Calculated properties

compound & space group & experiment & theory & Cv(50 K) [J/(mol K)] & Cv(100 K) [J/(mol K)] & Cv(200 K) [J/(mol K)] & Cv(298 K) [J/(mol K)] & Cv(600 K) [J/(mol K)] & Cv(1000 K) [J/(mol K)] \\
\hline
Ca3Ni2O7 & Cmc21 & - & r2SCAN+U & 25 & 92 & 192 & 240 & 282 & 293 \\
GdWO4Br & P-1 & - & DFT-r2SCAN & 44.1 & 84.0 & 121.8 & 139.3 & 161.7 & 169.4 \\
LaHfSbO6 & P-31c & - & DFT-r2SCAN & 33.3 & 75.6 & 137.7 & 172.8 & 208.8 & 218.7 \\
Cu2ZnGeSe4 & I-4 & - & DFT-r2SCAN & 68.8 & 134.4 & 178.4 & 189.6 & 196.8 & 198.4 \\
Y2ScN3 & P-3m1 & - & DFT-r2SCAN & 12.6 & 47.4 & 98.4 & 121.2 & 141.6 & 146.4 \\
spinel CdFe2O4 & Fd-3m & - & r2SCAN+U & 20.3 & 56.7 & 112.0 & 138.6 & 163.8 & 170.8 \\
ordered CaTe0.8Se0.2 & Immm & - & r2SCAN+rVV10 & 19.8 & 37.0 & 46.0 & 48.0 & 49.4 & 49.8 \\
DyMoO4F & P21/c & - & DFT-r2SCAN & 26.6 & 65.1 & 110.6 & 133.7 & 160.3 & 168.7 \\
RbTi2(PO4)3 & R-3c & - & DFT-r2SCAN & 49 & 122 & 230 & 295 & 389 & 425 \\
ordered CaTe0.8S0.2 & Immm & - & r2SCAN+rVV10 & 18.8 & 36.0 & 45.6 & 47.8 & 49.4 & 49.6 \\
Nd2(SO4)3 & C2/c & heat capacity = 272.6 J/(mol K) (298.15 K) & DFT-r2SCAN & 63 & 138 & 221 & 275 & 362 & 398 \\
HoMoB4 & Pbam & - & DFT-r2SCAN & 10.8 & 31.8 & 69.6 & 97.2 & 132.0 & 142.8 \\
K3Zn2F7 & I4/mmm & - & DFT-r2SCAN & 67 & 164 & 245 & 271 & 292 & 296 \\
CaPd2Si2 & I4/mmm & - & DFT-r2SCAN & 29.5 & 69.5 & 104.0 & 114.5 & 122.0 & 123.5 \\
CuIn3Sb2Te2 & P-4m2 & - & r2SCAN+rVV10 & 93.6 & 154.4 & 186.4 & 193.6 & 197.6 & 199.2 \\
InSn2Se4 & I-42d & - & r2SCAN+rVV10 & 88.9 & 140.0 & 164.5 & 170.1 & 173.6 & 174.3 \\
InGeSe & R-3m & - & r2SCAN+rVV10 & 27.3 & 50.4 & 66.6 & 70.8 & 73.8 & 74.4 \\
ZnSc2GeO6 & R3 & - & DFT-r2SCAN & 21 & 66 & 145 & 188 & 231 & 242 \\
Pt2SnO6 & C2/m & - & r2SCAN+rVV10 & 23.4 & 53.1 & 116.1 & 159.3 & 204.3 & 216.9 \\
Ba3MgMo2O9 & C2 & - & r2SCAN+U & 54 & 140 & 250 & 302 & 352 & 366 \\
MgNi2O3 & P-3m1 & - & r2SCAN+U & 6.6 & 36.6 & 90.6 & 117.0 & 140.4 & 146.4 \\
ZrAsO4 & Cm & - & DFT-r2SCAN & 18.0 & 49.2 & 89.4 & 111.0 & 136.2 & 144.6 \\
EuCl2 & Pnma & heat capacity = 75.21 J/(mol K) (298 K, adiabatic calorimetry) & r2SCAN+rVV10 & 29.1 & 54.0 & 68.4 & 71.7 & 74.1 & 74.4 \\
ZrNCl & R-3m & - & r2SCAN+rVV10 & 8.4 & 27.9 & 49.5 & 59.7 & 70.2 & 73.2 \\